Computed values

Calculations on Ti6CuTeSe in P-6 with PBEsol+DMFT yield an electronic specific heat coefficient of 15.003 mJ/(mol K²).
With PBEsol+DMFT, we obtain for VRu5 in #65 an electronic specific heat coefficient of 19.212 mJ/(mol K²).
With PBEsol+DMFT, we obtain for Ni2AuZn (100) in #59 (thickness t = 4.2 Å) an electronic specific heat coefficient of 34.880 mJ/(mol K²).
Calculations on NbAs2 in C2/m with PBEsol+DMFT yield an electronic specific heat coefficient of 0.555 mJ/(mol K²). As measured, NbAs2 (C2/m) has a Sommerfeld coefficient of 0.45 mJ/(mol K²) (from the specific heat, on a single crystal).
Calculations on LaFe2Si in #166 with PBEsol+DMFT yield an electronic specific heat coefficient of 73.96 mJ/(mol K²).
Calculations on Zr4RuPd in #123 with PBEsol+DMFT yield an electronic specific heat coefficient of 14.514 mJ/(mol K²).
With PBEsol+DMFT, we obtain for VCrNbC3 in #5 an electronic specific heat coefficient of 16.848 mJ/(mol K²).
Calculations on CoPt3Ni4 in Imm2 (-1% biaxial strain in the (100) plane) with PBEsol+DMFT yield an electronic specific heat coefficient of 106.80 mJ/(mol K²).
Calculations on Ca3CoC4 in #12 (biaxially strained by +1% in the (100) plane, cell otherwise fixed) with PBEsol+DMFT yield an electronic specific heat coefficient of 19.656 mJ/(mol K²).
With PBEsol+DMFT, we obtain for VSn in P6/mmm (+1% biaxial strain in the (10-10) plane) an electronic specific heat coefficient of 7.700 mJ/(mol K²).
Calculations on AgRhPt2Al4 in #99 with PBEsol+DMFT yield an electronic specific heat coefficient of 5.752 mJ/(mol K²).
With PBEsol+DMFT, we obtain for NbSnS2Se2 in #164 an electronic specific heat coefficient of 6.828 mJ/(mol K²).
Calculations on Pt3RhCo6 in #156 with PBEsol+DMFT yield an electronic specific heat coefficient of 204.8 mJ/(mol K²).
Calculations on CoCu in #166 with PBEsol+DMFT yield an electronic specific heat coefficient of 18.070 mJ/(mol K²).
With PBEsol+DMFT, we obtain for IrCo4Ni3 in C2/m an electronic specific heat coefficient of 140.64 mJ/(mol K²).
Calculations on Ta3TiC2 in #6 with PBEsol+DMFT yield an electronic specific heat coefficient of 10.434 mJ/(mol K²).